{"compound": "Cs3HTe", "space_group": "Pm-3m", "method": "r2SCAN", "cell volume per atom [Å³ per atom]": 41.1}
{"compound": "Na3ReO2N2", "space_group": "Fmm2", "method": "r2SCAN+rVV10", "cell volume per atom [Å³ per atom]": 15.8}
{"compound": "GaPO4", "space_group": "I-4", "experiment": "GaPO4 (P3121): volume = 12.60 Å³/atom (173 K, diffraction)", "method": "r2SCAN+rVV10", "cell volume per atom [Å³ per atom]": 14.3}
{"compound": "cubic ReO₃", "space_group": "No. 221", "experiment": "volume = 13.02 Å³/atom (diffraction)", "method": "revPBE", "cell volume per atom [Å³ per atom]": 13.6}